DFT results

α-Co2P2O7 in P21/c by r²SCAN+U → mean atomic volume 11.1 Å³ per atom [observed: Co2P2O7 (C2/m): volume = 11.36 Å³/atom (298 K, diffraction)]
Bi₅Pt₃Sn in P2/m by r²SCAN+rVV10 → D(E_F) 0.32 per eV per atom